First-principles data

- monoclinic barium bismuth oxide (space group No. 12): PBEsol unit cell dimension a 10.59 Å, cell length b 6.124 Å, c lattice constant 6.185 Å [expt.: a = 4.354 Å (perovskite, pseudo-cubic cell parameter of monoclinic crystal, powder x-ray diffraction, on the paper's own axes)]
- SrFeRuGe2 (space group No. 119): r²SCAN interband part of Im ε(ω) at a photon energy of 0.5 eV 13, interband part of Im ε(ω) at a photon energy of 0.75 eV 18, interband part of Im ε(ω) at a photon energy of 1 eV 21, interband part of Im ε(ω) at a photon energy of 1.25 eV 22, interband part of Im ε(ω) at a photon energy of 1.5 eV 22, interband part of Im ε(ω) at a photon energy of 2 eV 16
- GdScO3 (space group Pnma), -3% uniaxial strain along [001]: PBEsol unit cell dimension a 5.765 Å, cell length b 7.986 Å, c lattice constant 5.283 Å, crystallographic density D_x 6.833 g cm⁻³, mean nearest-neighbor separation 2.104 Å, minimum first-shell coordination distance d_min of Gd 2.228 Å [expt.: GdScO3 (orthorhombic perovskite, Pnma): a = 5.481, c = 7.929 Å (Pbnm setting, on the paper's own axes); unstrained GdScO3 (perovskite, Pnma): density = 6.638 g/cm³ (from unit-cell volume)]
- La3NiPd2 (space group No. 11): r²SCAN number of electrons in occupied 4d states per Pd atom 9.2, centre of gravity of the occupied Pd 4d states with respect to the Fermi energy -3.46 eV